Computed values

Within r2SCAN meta-GGA, tetragonal RbAgCdSe2 (space group I-4m2, tetragonal) is found to have a volume of 27.7 Å³ per atom. Within r2SCAN meta-GGA, Y2Pd6Sn (space group P-3m1) is found to have a volume of 18.8 Å³ per atom. orthorhombic HfTi2P4 (space group Immm, orthorhombic) was studied in SCAN+rVV10, where its volume equals 15.4 Å³ per atom. CdI2-type SiS2 (uniaxially strained by +0.75% along [11-20]) was studied in rev-vdW-DF2, where its volume equals 18.4 Å³ per atom. Experimentally, unstrained SiS2 (I-42d) has a volume of 21.34 Å³/atom (diffraction). orthorhombic CaLaPd2Al4 (space group Amm2, orthorhombic) was studied in r2SCAN meta-GGA, where its volume equals 20.9 Å³ per atom. Within r²SCAN+U, tetragonal LaFe2PaO8 (space group I-4m2, tetragonal) is found to have a volume of 14.2 Å³ per atom. Within DFT (PBEsol), Ca4GeTeSe4 (space group I4/m) is found to have a volume of 25.8 Å³ per atom. Within r2SCAN meta-GGA, Ni4CuAg2 (space group Cmcm) is found to have a volume of 12.6 Å³ per atom. monoclinic Ba2NdNbO6 (space group C2/m, monoclinic) was studied in r2SCAN meta-GGA, where its volume equals 15.9 Å³ per atom. In experiments on it, the volume is 15.69 Å³/atom (diffraction). Within r²SCAN+rVV10, hexagonal Cu3WSe5 (space group P63/mmc, hexagonal) is found to have a volume of 23.4 Å³ per atom. Within AM05, rhombohedral Zr3C (space group R-3c, rhombohedral) is found to have a volume of 18.4 Å³ per atom. double perovskite Ba2TmNbO6 was studied in r2SCAN meta-GGA, where its volume equals 14.8 Å³ per atom. Within PET-MAD-S 1.6 (machine-learned potential), La6As2SbBi3 (space group C2/m) (at 3 GPa) is found to have a volume of 32.0 Å³ per atom. CoNb2O6 (space group P42/mnm) was studied in DFT (PBEsol), where its volume equals 11.2 Å³ per atom. When CoNb2O6 (Pbcn) is measured, the volume is 11.32 Å³/atom (diffraction). Within r²SCAN+rVV10, anti-Ruddlesden-Popper Sr4P2O is found to have a volume of 26.1 Å³ per atom. HfTiIr (space group Imma) was studied in r2SCAN meta-GGA, where its volume equals 17.2 Å³ per atom. Within HSE06 hybrid DFT, tetragonal MnPd8 (space group I4/mmm, tetragonal) (AFM, alternating (110) planes) is found to have a volume of 15.0 Å³ per atom. tetragonal K2CuAuF6 (space group I4/mmm, tetragonal) was studied in r2SCAN meta-GGA, where its volume equals 15.2 Å³ per atom. trigonal AuCu2Sn3 (space group P-3m1, trigonal) was studied in PET-MAD-S 1.6 (machine-learned potential), where its volume equals 20.0 Å³ per atom. Within DFT (PBEsol), hexagonal CsZnSb (space group P63/mmc, hexagonal) is found to have a volume of 34.9 Å³ per atom. orthorhombic KBaPSe4 (space group Pnma, orthorhombic) was studied in r²SCAN+rVV10, where its volume equals 30.9 Å³ per atom. When it is measured, the volume is 30.97 Å³/atom (diffraction). YPt4Ag (space group F-43m) was studied in r2SCAN meta-GGA, where its volume equals 17.7 Å³ per atom. Within r2SCAN meta-GGA, Lu7Ni2Te2 (space group Imm2) is found to have a volume of 24.3 Å³ per atom. When it is measured, the volume is 24.54 Å³/atom (diffraction). Within r²SCAN+rVV10, tetragonal ordered TlBr0.5Cl0.5 (space group P4/mmm, tetragonal) is found to have a volume of 34.2 Å³ per atom. Within r²SCAN+rVV10, monoclinic Ba3Sb2Se7 (space group C2/c, monoclinic) is found to have a volume of 32.1 Å³ per atom. Within MACE-MPA-0 (machine-learned potential), BaMgTl2Cl6 (space group R-3) is found to have a volume of 32.2 Å³ per atom. monoclinic InGaBi2S2 (space group Cm, monoclinic) was studied in DFT-LDA, where its volume equals 26.9 Å³ per atom. Within HSEsol, rhombohedral AgIn27As27I (space group R3, rhombohedral) is found to have a volume of 27.9 Å³ per atom. Ca2Pd3Ga (space group R-3m) was studied in r²SCAN+rVV10, where its volume equals 18.5 Å³ per atom. ZrAl3-type Pd3In (uniaxially strained by +1% along [001]) was studied in r²SCAN+SOC, where its volume equals 16.0 Å³ per atom. Within r2SCAN meta-GGA, PtAl6Si2 (space group P-62m) is found to have a volume of 16.1 Å³ per atom. Sc12Fe6Al (space group Im-3) was studied in r2SCAN meta-GGA, where its volume equals 19.6 Å³ per atom.